DFT results

TiSiO₃ (C2/m) | r2SCAN+U+rVV10 | density ρ: 3.38 g/cm³ | energy above the convex hull of competing phases: 99 meV per atom
Pb3V2O8 (P21/c) | r2SCAN meta-GGA | minimum V–O interatomic distance: 1.69 Å | minimum Pb–O interatomic distance: 2.35 Å
YNi₄ZnGa₂ (R3̄m) | r2SCAN meta-GGA | ε_2 at 3 eV excluding the intraband (Drude) term: 7.5 | ε_2 at 5 eV excluding the intraband (Drude) term: 6.6
trigonal SrSb₂O₆(112̄0)/tetragonal La₂Pd₂O₅(110) interface | r2SCAN+rVV10 | work of interfacial separation: 1.44 J m-2 | minimum interfacial distance: 2.47 Å | interfacial dipole energy: 1.73 eV
LaYCo₂Si₂ (P4mm) | r2SCAN meta-GGA | unscreened plasma frequency: 2.00 eV | Fermi velocity v_F (rms): 2.72 ×10⁵ m/s | ρλ: 37.1 ×10⁻¹⁶ Ω m² | smallest intraband plasma frequency: 1.36 eV | largest principal plasma frequency: 2.25 eV | ρλ along the most favorable axis: 29.8 ×10⁻¹⁶ Ω m²
ZnO, biaxial ε_∥ = -1%, (101̄0) plane | PBEsol+U | atomic volume: 10.5 Å^3/atom; vs measured: unstrained ZnO (P63mc): volume = 11.90 Å³/atom (298 K, diffraction)
SnSO4 (P-1), holes | HSE06 + SOC | Seebeck coefficient at 600 K and a carrier concentration of 1e+18 cm⁻³: 594 μV/K | Seebeck coefficient at 600 K and a carrier concentration of 1e+19 cm⁻³: 397 μV/K | Seebeck coefficient at 600 K and a carrier concentration of 1e+20 cm⁻³: 207 μV/K | Seebeck coefficient at 600 K and a carrier concentration of 1e+21 cm⁻³: 65 μV/K
SrZn₄Si₂ (Cmmm) | r2SCAN meta-GGA | incompressibility: 73 GPa